Calculated properties

Q: What does HSE06 hybrid DFT give for Nb2NiAs in P21/m (remark: without LO-TO splitting)?
A: The top zone-centre optical mode is 323 cm^-1.

Task: estimate the DFT (PBEsol) result for Ac1 Rb1 Se2 in P63/mmc, no. 194 (on the lattice of RbAcTe2) (remark: without LO-TO splitting).
Answer: top zone-centre optical mode 142 cm^-1

Q: What does HSEsol give for delafossite LaCuO2 (remark: without LO-TO splitting)?
A: The top zone-centre optical mode is 664 cm^-1.
In experiments on it, the highest zone-centre phonon is 652 cm⁻¹ (3-layer polytype, powder, Raman).

Q: What does DFT (PBEsol) give for YBi3O4Se2 in Amm2 (+0.5% biaxial strain in the (001) plane) (remark: without LO-TO splitting)?
A: The top zone-centre optical mode is 515 cm^-1.

Task: estimate the PET-OMat-S (machine-learned potential) result for Cu3 Rh2 in I4/mmm, no. 139 (at 4 GPa) (remark: without LO-TO splitting).
Answer: top zone-centre optical mode 255 cm^-1

Q: What does r2SCAN meta-GGA give for C2 Pd1 Rb2 in P-3m1, no. 164 (remark: without LO-TO splitting)?
A: The top zone-centre optical mode is 1862 cm^-1.
In the lab, it shows a highest zone-centre phonon of 1842 cm⁻¹ (powder, Raman).

Q: What does PET-OMat-S (machine-learned potential) give for Hf4 N4 V1 in I4/m, no. 87 (remark: without LO-TO splitting)?
A: The top zone-centre optical mode is 588 cm^-1.

Q: What does PBEsol+D3(BJ) give for H4GeNCl3 in R3 (at 1 GPa) (remark: without LO-TO splitting)?
A: The top zone-centre optical mode is 3271 cm^-1.

Task: estimate the DFT (PBEsol) result for ScMn2Zn4 in I4/mmm (remark: not the ground state; without LO-TO splitting).
Answer: top zone-centre optical mode 291 cm^-1

Q: What does HISS give for Ag1 Cu1 F6 in R-3, no. 148 (+1.2% biaxial strain in the (11-20) plane) (remark: without LO-TO splitting)?
A: The top zone-centre optical mode is 608 cm^-1.

Task: estimate the r2SCAN meta-GGA result for LaScS3 in Pnma (remark: without LO-TO splitting).
Answer: top zone-centre optical mode 357 cm^-1

Q: What does r2SCAN meta-GGA give for Ba3Gd4O9 in R3 (remark: without LO-TO splitting)?
A: The top zone-centre optical mode is 644 cm^-1.

Task: estimate the r2SCAN meta-GGA result for Bi1 Fe1 Se1 in Pbca, no. 61 (remark: without LO-TO splitting).
Answer: top zone-centre optical mode 202 cm^-1

Task: estimate the r2SCAN meta-GGA result for O5 Ta1 V1 in P21/c, no. 14 (remark: without LO-TO splitting).
Answer: top zone-centre optical mode 1068 cm^-1

Q: What does HSE06 hybrid DFT give for Hf5 S6 Ti1 in P-62m, no. 189 (-1% biaxial strain in the (0001) plane) (remark: without LO-TO splitting)?
A: The top zone-centre optical mode is 373 cm^-1.

Q: What does r2SCAN meta-GGA give for Ni1 O1 S1 Sn1 in P-1, no. 2 (remark: without LO-TO splitting)?
A: The top zone-centre optical mode is 546 cm^-1.

Q: What does r2SCAN meta-GGA give for Ca4 In1 O5 in I4/m, no. 87 (remark: has imaginary modes; without LO-TO splitting)?
A: The top zone-centre optical mode is 385 cm^-1.

Q: What does HSE06 hybrid DFT give for La2 Pd1 Si3 in Pmm2, no. 25 (remark: without LO-TO splitting)?
A: The top zone-centre optical mode is 410 cm^-1.

Q: What does DFT (PBEsol) give for monoclinic Y2O3 in C2/m (+2.25% uniaxial strain along [100], other dimensions held) (remark: without LO-TO splitting)?
A: The top zone-centre optical mode is 588 cm^-1.
Experimentally, unstrained Y2O3 (Ia-3) has a highest zone-centre phonon of 592 cm⁻¹ (powder, Raman).

Q: What does PET-OMat-S (machine-learned potential) give for Fe3 Ge1 Sn1 in R-3m, no. 166 (remark: without LO-TO splitting)?
A: The top zone-centre optical mode is 268 cm^-1.

Q: What does r2SCAN meta-GGA give for Ba1 Ga4 O12 Sb2 in I4/m, no. 87 (remark: without LO-TO splitting)?
A: The top zone-centre optical mode is 786 cm^-1.

Q: What does DFT (PBEsol) give for OsSi4P4 in P1 (+3% uniaxial strain along [010], other dimensions held) (remark: without LO-TO splitting)?
A: The top zone-centre optical mode is 501 cm^-1.

Q: What does r2SCAN+rVV10 give for Ga1 Ge1 Sb1 Se4 in R3m, no. 160 (remark: without LO-TO splitting)?
A: The top zone-centre optical mode is 240 cm^-1.

Q: What does r2SCAN meta-GGA give for B1 La1 S3 in P21/m, no. 11 (remark: without LO-TO splitting)?
A: The top zone-centre optical mode is 868 cm^-1.